Curie temperature, by material and method

CdVO3 (Pnma). Calculations give 33 K with r2SCAN+U. Measurements give 24 K.

LiMnFeF6 (P321). Calculations give 162 K with r2SCAN+U. Measurements give 112.7 K (β, ferrimagnet; ordering of 2d sublattice, 1a Fe unsplit to 4.2 K, Mössbauer spectroscopy).

orthorhombic GdTiO3. Calculations give 172 K with r2SCAN. Experiment gives 34 K, 36 K (perovskite) and 33 K (GdFeO3 type).

double perovskite Sr2CrOsO6 (R-3). Calculations give 546 K with r2SCAN. In the lab it is 725 K (roughly, by SQUID magnetometry, on a polycrystal).

Fe2(SO4)3 (P21/c). Calculations give 32 K with r2SCAN+U. In the lab it is 28.8 K (monoclinic, L-type ferrimagnetic ordering temperature).

spinel MnFe2O4 (Fd-3m). Calculations give 668 K with r2SCAN. Measurements give 573 K (roughly), 575 K and 570 K (jacobsite).

CrSbSe3 (Pnma). Calculations give 142 K with r2SCAN+rVV10. In the lab it is 71 K (from Arrott plots of the magnetisation, on a single crystal).

cubic perovskite BaRuO3 (Pm-3m). Calculations give 403 K with r2SCAN. In the lab it is 60 K (cubic perovskite, synthesised at 18 GPa).

SrFe12O19 (P63/mmc). Calculations give 752 K with r2SCAN. Measurements give 460 °C, or 733 K (magnetoplumbite) and 450 °C, or 723 K (commercial oriented magnet).

C15 EuPd2. Calculations give 117 K with r2SCAN+U. In the lab it is 80 K.

trippkeite (CuAs2O4). Calculations give 15 K with r2SCAN. Experiment gives 7.4 K (by heat capacity, on randomly oriented crystals).

EuCuP (P63/mmc). Calculations give 45 K with r2SCAN+U. Experiment gives 31 K (for Eu, roughly, of the Eu moments, from the specific heat, on a single crystal).

K2CuCl4·2H2O (P42/mnm). Calculations give 2.4 K with r2SCAN+U. Experiment gives 0.88 K (ac bridge).

Tl2Mn2O7 (Fd-3m). Calculations give 139 K with r2SCAN+U and 140 K with r2SCAN+U fit to orders, Monte Carlo. Experiment gives 123.2 K.

spinel CdCr2S4 (Fd-3m). Calculations give 134 K with HSE06 fit to orders, Monte Carlo, by the fit to orders in HSE06 and 129 K with r2SCAN. Experiment gives 84.6 K (from magnetisation and susceptibility, on a single crystal) and 84.5 K (spinel, single crystal).